Calculated properties

SrFeRuO6 (P312) by r2SCAN+U -> distance to the convex hull 74 meV/atom, crystal density 4.80 g/cc
LaPtGa$_{2}$Si (No. 107) by r2SCAN -> DOS(E$_{F}$) (with SOC) 0.29 per eV per atom
SrY$_{2}$S$_{4}$ (No. 62) by r2SCAN -> phonon free energy at 50 K 34 meV/atom, phonon free energy at 100 K 31 meV/atom, phonon free energy at 200 K 14 meV/atom, phonon free energy at 298 K -14 meV/atom, phonon free energy at 600 K -141 meV/atom, phonon free energy at 1000 K -369 meV/atom
ZnAlAsSe (R3m) by r2SCAN -> lattice contribution to the thermal conductivity at 300 K, maximized over direction (Boltzmann equation, r2SCAN functional) 19.25 W/m·K, increase in κ$_{L}$ from natural abundance to isotopically pure at 300 K in r2SCAN 4.52 %
Mn$_{3}$Pd$_{4}$Ge (No. 139) by r2SCAN + spin-orbit coupling -> orbital magnetic moment of palladium with spins along c 0.006 μ_B, μ$_{orb}$ of Pd (spins ∥ a) 0.006 μ_B
Cu$_{3}$InO$_{6}$ (No. 12) by r2SCAN -> volume per atom 12.2 Å³/atom
Sr$_{2}$BeReN$_{4}$ (No. 11) by HSE06 -> calculated fundamental gap including spin–orbit effects 0.00 eV
Hf$_{8}$Pd$_{3}$Zn (No. 123) by r2SCAN -> interband ε$_{2}$ at 3 eV 17, interband ε$_{2}$ at 5 eV 11
bilayer with PtSSe on top of HfS$_{2}$ by r2SCAN+rVV10 with HSE06 band edges (remark: this method failed a lab check: barrier for holes) -> VBM of HfS$_{2}$ relative to PtSSe -0.820 eV
Cs$_{2}$AgAuTe$_{2}$ (No. 187) by PET-MAD-S 1.6 (machine-learned potential) -> bulk elastic modulus 25 GPa
InScAl$_{2}$N$_{4}$ (No. 119) by v2-sregTM -> calculated direct gap E$_{g}$,dir 2.276 eV
La4AuPS2 (P2/m) by r2SCAN+rVV10 -> nearest-neighbour bond length d(La–S) 2.93 Å, nearest-neighbour bond length d(La–P) 2.98 Å, nearest-neighbour bond length d(La–Au) 3.06 Å
Ga$_{2}$O$_{3}$–SnO$_{2}$–ZnO glass (24.2 mol% Ga$_{2}$O$_{3}$, 42.2 mol% SnO$_{2}$, 33.5 mol% ZnO) by r2SCAN+rVV10 (remark: a learned potential made the glass) -> volumetric mass density 6.02 g/cc
C$_{16}$H$_{4}$N$_{2}$S$_{2}$F$_{6}$ (No. 2) by r2SCAN+rVV10 -> distance to the convex hull 302 meV/atom, atomization energy per atom 5.45 eV atom⁻¹, crystal density 1.94 g/cc
MgAgAs-type ErPdSb, CB electrons by HSE06 -> S (600 K, doping 1e+18 cm⁻³) -38 μV/K, S (600 K, doping 1e+19 cm⁻³) -419 μV/K, S (600 K, doping 1e+20 cm⁻³) -260 μV/K, S (600 K, doping 1e+21 cm⁻³) -88 μV/K
Fe$_{7}$Pt(110) surface (No. 229), Fe$_{3}$Pt termination above 4 Fe and, on the other side, 4 Fe termination above Fe$_{3}$Pt by r2SCAN -> mean E$_{surf}$ 2.37 J m⁻², mean direction-averaged surface stress (tensile positive) 1.9 N/m
Y6Cu8P8O3 (C222) by r2SCAN -> electron occupation of the 4d subshell per yttrium atom 1.8, centroid of the occupied Y 4d PDOS (E$_{F}$ = 0) -4.05 eV, electron occupation of the 3d subshell per copper atom 9.7, centroid of the occupied Cu 3d PDOS (E$_{F}$ = 0) -3.90 eV, electron occupation of the 3p subshell per phosphorus atom 4.0, centroid of the occupied P 3p PDOS (E$_{F}$ = 0) -4.35 eV
Rb$_{6}$Au$_{2}$OBr$_{2}$ (No. 12) by r2SCAN+rVV10 -> distance to the convex hull 83 meV/atom, atomization energy per atom 2.73 eV atom⁻¹, crystal density 4.14 g/cc, energy of formation including the spin-orbit interaction -1.025 eV atom⁻¹
Na$_{6}$Ag$_{7}$ (No. 166) by r2SCAN -> r2SCAN resistivity of a square wire of width 8 nm at 300 K, including any spin-orbit correction 19.6 uOhm cm, Drude scattering time τ at 300 K 22.2 fs, ρ$_{ph}$(77 K) from Ziman's formula (r2SCAN, with any SOC correction) 1.50 uOhm cm, plasma energy ħω_p (r2SCAN) 5.53 eV, relative increase in electron-phonon resistivity with temperature at 300 K in r²SCAN (spin-orbit correction included, if any) 0.345 % per K, ratio of worst-direction to best-direction resistivity in r2SCAN, after any SOC correction 1.74
ScPtIn (No. 189) by r2SCAN -> slope of ω(P) for the highest-energy phonon 2.9 cm-1/GPa, −∂ln ν/∂ln V for the topmost phonon mode 1.52, lowest mode gamma of vibrations at 50 cm-1 or higher 1.0, incompressibility 117 GPa
SrCa2YbSb2O (I4mm) by r2SCAN+rVV10 -> EFG tensor eigenvalue V$_{zz}$ for Sr 1.89 ×10²¹ V/m², η of the EFG at Sr 0.00, modulus of the strontium nuclear quadrupole coupling e²Qq/h 14.0 MHz, Sr NQR frequency ν$_{NQR}$ (highest line) 2.33 MHz, EFG tensor eigenvalue V$_{zz}$ for Ca -4.16 ×10²¹ V/m², η of the EFG at Ca 0.19
Ca2Rh3O8 (C2/m) by r2SCAN -> EFG tensor eigenvalue V$_{zz}$ for Ca -2.17 ×10²¹ V/m², η of the EFG at Ca 0.06, modulus of the calcium nuclear quadrupole coupling e²Qq/h 2.14 MHz, Ca NQR frequency ν$_{NQR}$ (highest line) 0.458 MHz
Pt$_{5}$AgP (No. 123) by r2SCAN -> EFG tensor eigenvalue V$_{zz}$ for Ag 1.41 ×10²¹ V/m², η of the EFG at Ag 0.00, EFG tensor eigenvalue V$_{zz}$ for P 1.05 ×10²¹ V/m², η of the EFG at P 0.00
Rb5Li6B11O22 (C2), on the r2SCAN structure by r2SCAN with independent particles and HSE06's gap, where absorption reaches 1 per μm (remark: by direct transitions alone, 0.95 eV above the indirect gap) -> calculated optical gap 7.04 eV
YNiSb (No. 194) by LDA -> volume per atom 19.7 Å³/atom [observed: YNiSb (F-43m): volume 20.96 Å³/atom (diffraction)]
CH4N8O4 (Pc) by r2SCAN+rVV10 -> electron occupation of the 2p subshell per carbon atom 2.0, occupied C 2p band centre relative to the VBM -6.78 eV, electron occupation of the 1s subshell per hydrogen atom 0.5, occupied H 1s band centre relative to the VBM -8.27 eV, electron occupation of the 2p subshell per oxygen atom 4.4, occupied O 2p band centre relative to the VBM -2.91 eV
IrFe$_{8}$ (No. 139) by SCAN+rVV10 -> density of states within about 0.2 eV of the Fermi energy 1.050 states/eV per atom, DOS spin polarization near E$_{F}$ -46.19 %, maximum local spin moment 2.634 μ_B
Mg$_{4}$WTe$_{3}$O$_{16}$ (No. 5), ε$_{biax}$ = -3% in the (001) plane by PBEsol -> volume per atom 10.6 Å³/atom
KMnVBr$_{6}$ (No. 15) by r2SCAN+U+rVV10 -> electron effective mass for density of states calculations 5.3 m₀, electron effective density of states (Nc) at 300 K 3.1e+20 cm^-3, energy of the next same-spin conduction band above the lowest conduction band 0.00 eV, exchange splitting between the conduction band minima of the two spin channels 1.29 eV, effective mass (holes) 7.2 m₀, hole density-of-states effective mass 5.5 m₀
SrCuVO4(OH) (P212121) by r2SCAN+U -> nearest-neighbour bond length d(O–H) 0.98 Å, nearest-neighbour bond length d(V–O) 1.70 Å, nearest-neighbour bond length d(Cu–O) 1.91 Å, nearest-neighbour bond length d(Sr–O) 2.51 Å
SrHfO$_{3}$ (No. 63) by r2SCAN -> distance to the convex hull 0.0 meV/atom, atomization energy per atom 6.98 eV atom⁻¹, crystal density 7.63 g/cc, energy of formation including the spin-orbit interaction -3.645 eV atom⁻¹ [observed: SrHfO3 (monoclinic): formation enthalpy -1783.6 kJ/mol (298 K); SrHfO3 (perovskite): density 7.74 g/cm³ (from unit-cell volume)]
C$_{15}$H$_{10}$N$_{2}$O (No. 2) by r2SCAN+rVV10 -> electron occupation of the 2p subshell per carbon atom 2.7, occupied C 2p band centre relative to the VBM -4.49 eV, electron occupation of the 1s subshell per hydrogen atom 0.7, occupied H 1s band centre relative to the VBM -5.21 eV, electron occupation of the 2p subshell per oxygen atom 4.1, occupied O 2p band centre relative to the VBM -4.24 eV